DFT results

scandium zirconium telluride Sc2ZrTe4 (C2/m, #12)
functional: r²SCAN+rVV10
DOS at the Fermi level (SOC included): 0.23 per eV per atom

HfZr2 intermetallic (P6/mmm, #191)
functional: r²SCAN
DOS at the Fermi level (SOC included): 0.67 per eV per atom
cohesive energy with SOC: 5.76 eV atom⁻¹

cubic BaZrO3 (Pm-3m)
functional: r²SCAN
bulk elastic modulus: 163 GPa

inverse spinel nickel gallium oxide (P4122, #91)
functional: r²SCAN+U
n(Ni 3d) per atom summed over filled states: 8.2
Ni 3d-band center vs. VBM (occupied states): -2.31 eV
n(Ga 4s) per atom summed over filled states: 0.5
Ga 4s-band center vs. VBM (occupied states): -6.34 eV
n(Ga 4p) per atom summed over filled states: 0.7
Ga 4p-band center vs. VBM (occupied states): -4.31 eV

IrPt2 intermetallic, thin film exposing the (10-10) face, about 12 Å thick ({211} on the underlying cubic axes)
functional: r²SCAN
work function Φ: 5.52 eV

GaAl2N3 (P4/nmm), at 10 GPa
functional: PBEsol
lowest ω_opt(Γ) (< 0 if imaginary): 154.6 cm-1
κl,avg (300 K): 29.81 W m-1 K-1
basal-plane (⊥ c) lattice thermal conductivity at T = 300 K: 34.00 W m-1 K-1
c-axis κ_lat at 300 K: 21.43 W m-1 K-1
mean κ_lat of the monoisotopic crystal at T = 300 K: 30.02 W m-1 K-1

HfCuAuZn intermetallic (F-43m, #216)
functional: r²SCAN
atomic volume: 16.0 Å3/atom

silver beryllium tin selenide Ag2BeSnSe4 (I-42m, #121)
functional: r²SCAN+rVV10
energy above the convex hull: 54 meV atom⁻¹
E_coh per atom: 3.46 eV atom⁻¹
volumetric mass density: 5.68 g/cm3
formation energy E_f calculated with spin–orbit coupling (SOC): -0.394 eV atom⁻¹

Ba3LuYS6 (R-3c)
functional: r²SCAN+rVV10
atomic volume: 27.0 Å3/atom

wurtz-stannite Ag2CdGeS4, Sb_Ge center, in the growth that favours it most
functional: r²SCAN with HSE06 band edges
energy of defect formation with the Fermi level at the gap centre: 0.69 eV

Hf4C3N (I4/mmm, #139)
functional: r²SCAN
volumetric mass density: 12.93 g/cm3
ΔE vs. competing phases: -4 meV atom⁻¹
E_coh per atom: 7.99 eV atom⁻¹
DOS(EF): 0.16 per eV per atom

zircon lutetium vanadate, +1% uniaxial strain along [110]
functional: r²SCAN
remark: without LO-TO splitting
maximum zone-center phonon frequency (no LO-TO splitting): 920 cm-1
experiment: unstrained LuVO4 (I41/amd): highest zone-centre phonon = 899 cm⁻¹ (Raman)

Ag2HgGeS2Te2 (Aem2, #39)
functional: HSE06
theoretical Eg: 0.99 eV

cadmium thorium bromide CdThBr6 (C2/m, #12)
functional: PET-MAD-S 1.6+D3(BJ) (machine-learned potential)
remark: without LO-TO splitting
maximum zone-center phonon frequency (no LO-TO splitting): 226 cm-1

Sr3NiInO6 (C2/c)
functional: r²SCAN+U shifted to the HSE06 gap
zero-frequency electronic refractive index: 2.03
optical dielectric constant: 4.12
589 nm refractive index: 2.13
static electronic birefringence: 0.182
double refraction for 589 nm light: 0.255
direct absorption onset at α = 1 μm⁻¹: 2.47 eV

Au2SnGeAs2 (P1, #1)
functional: r²SCAN
atomic volume: 23.5 Å3/atom

AgGaSiS4 (I-4)
functional: r²SCAN
stiffness coefficient c16: -1.4 GPa

a-(PbO)0.571(Bi2O3)0.25(Ga2O3)0.179
functional: r²SCAN+rVV10
remark: a learned potential made the glass
specific mass: 7.75 g/cm3

C40 chromium disilicide, neutral V_Cr center, Cr-rich
functional: r²SCAN
defect formation energy: 2.84 eV

KIF2 (P63/mmc), +3% biaxial strain in the (10-10) plane
functional: r²SCAN
strain-induced change in total energy: 4.021 meV atom⁻¹
mean in-plane stress σ∥ (positive = tensile): 0.802 GPa

Li5SbO5 (C2/m, #12)
functional: r²SCAN
stiffness coefficient c11: 175 GPa
stiffness coefficient c12: 66.3 GPa
stiffness coefficient c13: 33.3 GPa
stiffness coefficient c22: 244 GPa
stiffness coefficient c23: 46.0 GPa
stiffness coefficient c33: 228 GPa

alpha-disodium molybdate(110)
functional: r²SCAN
surface energy per unit area: 0.64 J/m^2

Pd7InSn2 intermetallic (I4/mmm, #139)
functional: r²SCAN
DOS at the Fermi level (SOC included): 0.35 per eV per atom

cesium trichlorovanadate(II) (CsVCl3) (P63/mmc, #194)
functional: r²SCAN+U+rVV10
net spin moment: 0.00 Bohr magnetons per atom

V2ZnAl (P4/mmm)
functional: r²SCAN
Re(ε) at 633 nm: 13
absorptive part ε2 of the complex permittivity for 633 nm light: 26

Tm13In2 intermetallic (C2/m, #12)
functional: r²SCAN+rVV10
remark: 4f moments left out; the magnetic order is undecided
net spin moment: 0.00 Bohr magnetons per atom

niobium tungsten boride NbWB2 (I41md, #109), (116) face
functional: r²SCAN
surface energy per unit area: 3.33 J/m^2

titanium vanadium oxide Ti3V10O16 (Pm-3n, #223)
functional: r²SCAN+U
volumetric mass density: 5.10 g/cm3
ΔE vs. competing phases: 61 meV atom⁻¹

Ag2CuP2O7 (C2/c, #15)
functional: r²SCAN+U
phosphorus electric field gradient (Vzz): 5.37 ×10²¹ V/m²
asymmetry parameter η of the P EFG tensor: 0.46

lithium protactinium hafnium selenide Li3PaHf2Se6 (C2/m, #12)
functional: r²SCAN
Pa 6d contribution to N(EF) in states per eV per Pa atom: 0.36
Pa 5f contribution to N(EF) in states per eV per Pa atom: 1.22
Hf 5d contribution to N(EF) in states per eV per Hf atom: 0.70
Se 4p contribution to N(EF) in states per eV per Se atom: 0.053

orthorhombic ZrSi(010)/orthorhombic Ag2O3(010)
functional: r²SCAN+rVV10 with HSE06 band edges
remark: this method failed a lab check: a barrier's change between two metals on one substrate
Schottky barrier Φn: 0.18 eV
Schottky barrier Φp: 1.52 eV

Ag2Pt(NH3)4(C2O4)2 (P21/c, #14)
functional: r²SCAN+rVV10
silver electric field gradient (Vzz): -25.3 ×10²¹ V/m²
asymmetry parameter η of the Ag EFG tensor: 0.11